DFT results

Formula & Space group & Functional & Result & experiment \\
\hline
tetragonal KAlTe$_{2}$ & I$\bar{4}$2d & HSE06 & calculated smallest direct gap 3.04 eV; crystal density 3.62 g/cm^3 & - \\
NaCuSe & P4/nmm & HSE06 & calculated smallest direct gap 1.27 eV & - \\
wurtzite magnesium sulfide & P6$_{3}$mc & HSE06 & calculated smallest direct gap 4.52 eV; crystal density 2.06 g/cm^3 & MgS (NaCl type, Fm-3m): density = 2.66 g/cm³ \\
rhombohedral tristrontium dibismuthide & R$\bar{3}$c & HSE06 & calculated smallest direct gap 1.02 eV & - \\
monoclinic RbSnS$_{4}$ & P2$_{1}$/c & HSE06 & calculated smallest direct gap 2.41 eV & - \\
tetragonal ZnPtTe$_{2}$ & P4$_{2}$/mmc & HSE06 & calculated smallest direct gap 1.42 eV & - \\
SbAsO4 & Pnma & HSE06 & calculated smallest direct gap 4.76 eV; crystal density 3.94 g/cm^3 & - \\
NaYCu2O4 & P21/m & HSE06 & calculated smallest direct gap 3.38 eV & - \\
double perovskite Sr$_{2}$CuIrO$_{6}$ & - & r2SCAN & calculated smallest direct gap 0.51 eV & - \\
AlO(OH) & Pmn21 & optB86b-vdW & calculated smallest direct gap 5.95 eV & - \\
monoclinic LiPbSbTe$_{3}$ & Cm & r2SCAN & calculated smallest direct gap 0.69 eV & - \\
orthorhombic zirconium nitride iodide & Amm2 & r²SCAN+rVV10 & calculated smallest direct gap 1.85 eV & - \\
monoclinic Cr$_{3}$Mn$_{2}$ZnSi$_{9}$ & C2 & HSE06 & calculated smallest direct gap 1.40 eV & - \\
trigonal LaGeSbO$_{6}$ & P312 & HSE06 & calculated smallest direct gap 5.80 eV; crystal density 6.00 g/cm^3; energy above the convex hull of competing phases -42 meV/atom & - \\
Na2PtH4 & I4/mmm & r²SCANh & calculated smallest direct gap 3.24 eV; crystal density 4.54 g/cm^3 & - \\
dolomite-type MgCd(CO$_{3}$)$_{2}$ & R$\bar{3}$ & r2SCAN & calculated smallest direct gap 5.29 eV & - \\
alpha-titanium nitride iodide & - & HSE06+D3 & calculated smallest direct gap 0.48 eV; crystal density 5.31 g/cm^3 & - \\
trigonal Na$_{2}$CdS$_{2}$ & P$\bar{3}$m1 & HSE06 & calculated smallest direct gap 2.55 eV & - \\
rhombohedral ScGaS$_{2}$ & R$\bar{3}$m & r2SCAN & calculated smallest direct gap 1.04 eV & - \\
GeTe & R-3m & HSE06 & calculated smallest direct gap 0.15 eV & - \\
rhombohedral CsSiCl$_{3}$ & R3m & HSE06 & calculated smallest direct gap 3.27 eV & - \\
β-zirconium nitride chloride & - & HSE06 & calculated smallest direct gap 3.18 eV & smallest direct gap = 3.4 eV (at an unstated temperature, by optical absorption) \\
Hg3Ta2O2F8 & P1 & HSE06 & calculated smallest direct gap 2.25 eV & - \\
Hf7O10F8 & Pc & HSE06 & calculated smallest direct gap 5.81 eV; calculated E$_{g}$^SOC 5.81 eV; crystal density 8.07 g/cm^3; energy above the convex hull of competing phases 20 meV/atom & - \\